DFT results

formula & symmetry & case & functional & calculated E$_{g}$^dir [eV] & measured \\
\hline
HfSiC2 & P3m1 & - & HSE06 & 2.030 & - \\
CaCd$_{2}$P$_{2}$ & P$\bar{3}$m1, #164 & in the CaZn$_{2}$P$_{2}$ lattice & HSE06@PBE & 1.849 & - \\
PbSb$_{2}$O$_{6}$ (lead metaantimonate) & P$\bar{3}$1m, #162 & +2% biaxial strain parallel to (0001) & LDA & 2.009 & - \\
rock-salt NaF & Fm-3m & -2% uniaxial strain along [110] & PBE+D3 & 6.222 & unstrained NaF (Fm-3m): band gap = 11.5 eV (approximate) \\
Ga2AlN3 & P3m1 & +1.5% biaxial strain in the (0001) plane & HSE06@PBE & 3.331 & Ga2AlN3 (alloy, P63mc): band gap = 4.09 eV (film, photoluminescence peak) \\
GaBP2 & P3m1 & +3% biaxial strain in the (0001) plane & HSE06@PBE & 1.510 & - \\
TlPbCl$_{2}$Br & Pmma, #51 & - & HSE06@PBE & 2.730 & - \\
TiSiC$_{2}$ & P$\bar{4}$m2, #115 & - & B3LYP & 1.985 & - \\
B$_{2}$AsSb & R3m, #160 & under 4 GPa pressure & HSE06@PBE & 2.330 & - \\
LaScO$_{3}$ (lanthanum scandate) & P$\bar{6}$m2, #187 & - & rev-vdW-DF2 & 1.905 & LaScO3 (Pnma): band gap = 6.0 eV (onset of optical conductivity) \\
LiC & Immm, #71 & +2% biaxial strain parallel to (010) & GGA-PBEsol & 3.526 & - \\
WSeTe & - & free-standing 2D crystal, bilayer, parallel stacking, Te above a hollow site & HSE06@PBE & 1.613 & - \\